{"compound": "chalcopyrite CuInSe2", "space_group": "I-42d, No. 122", "method": "r2SCAN", "direction-averaged coefficient of linear thermal expansion (CLTE) at 300 K [ppm/°C]": 8.8, "mean CLTE, 300 K to 1000 K [ppm/°C]": 9.3, "direction-averaged linear thermal expansivity at 300 K from a full quasi-harmonic calculation [ppm/°C]": 9.4, "mean Gruneisen coefficient γ(300 K)": 0.99, "thermal pressure coefficient at 300 K [MPa/K]": 1.6, "zero-point volume expansion [% of volume]": 0.41, "expt.": "linear thermal expansion coefficient = 6.6 10⁻⁶/K"}
{"compound": "HfTi3N4", "space_group": "Pm-3m, No. 221", "method": "r2SCAN", "direction-averaged coefficient of linear thermal expansion (CLTE) at 300 K [ppm/°C]": 8.2, "mean CLTE, 300 K to 1000 K [ppm/°C]": 9.6, "direction-averaged linear thermal expansivity at 300 K from a full quasi-harmonic calculation [ppm/°C]": 8.7, "electronic thermal expansion coefficient α_el [ppm/°C]": 0.1, "mean Gruneisen coefficient γ(300 K)": 2.15, "thermal pressure coefficient at 300 K [MPa/K]": 6.9}
{"compound": "alpha-Ta2C", "space_group": "P-3m1, No. 164", "method": "r2SCAN", "direction-averaged coefficient of linear thermal expansion (CLTE) at 300 K [ppm/°C]": 4.4, "mean CLTE, 300 K to 1000 K [ppm/°C]": 5.0, "direction-averaged linear thermal expansivity at 300 K from a full quasi-harmonic calculation [ppm/°C]": 4.4, "mean Gruneisen coefficient γ(300 K)": 1.47, "thermal pressure coefficient at 300 K [MPa/K]": 3.5, "zero-point volume expansion [% of volume]": 0.35, "expt.": "linear thermal expansion coefficient = 7.8 10⁻⁶/K"}
{"compound": "C40 NbSi2", "space_group": "P6_222, No. 180", "method": "r2SCAN", "direction-averaged coefficient of linear thermal expansion (CLTE) at 300 K [ppm/°C]": 7.4, "mean CLTE, 300 K to 1000 K [ppm/°C]": 8.2, "direction-averaged linear thermal expansivity at 300 K from a full quasi-harmonic calculation [ppm/°C]": 7.6, "mean Gruneisen coefficient γ(300 K)": 1.60, "thermal pressure coefficient at 300 K [MPa/K]": 4.0, "zero-point volume expansion [% of volume]": 0.50, "expt.": "linear thermal expansion coefficient = 8.5 10⁻⁶/K (hexagonal)"}
{"compound": "NaMgBO3", "space_group": "C2/c, No. 15", "method": "r2SCAN", "direction-averaged coefficient of linear thermal expansion (CLTE) at 300 K [ppm/°C]": 15.8, "direction-averaged linear thermal expansivity at 300 K from a full quasi-harmonic calculation [ppm/°C]": 17.8, "mean Gruneisen coefficient γ(300 K)": 1.50, "thermal pressure coefficient at 300 K [MPa/K]": 4.2, "zero-point volume expansion [% of volume]": 1.28, "equilibrium volume at 300 K [Å^3/atom]": 10.11, "expt.": "volume = 10.02 Å³/atom (295 K, diffraction)"}
{"compound": "beta-NaFeO2-type ZnGeN2", "method": "r2SCAN", "direction-averaged coefficient of linear thermal expansion (CLTE) at 300 K [ppm/°C]": 4.8, "mean CLTE, 300 K to 1000 K [ppm/°C]": 6.3, "direction-averaged linear thermal expansivity at 300 K from a full quasi-harmonic calculation [ppm/°C]": 4.9, "mean Gruneisen coefficient γ(300 K)": 1.01, "thermal pressure coefficient at 300 K [MPa/K]": 2.6, "zero-point volume expansion [% of volume]": 0.72}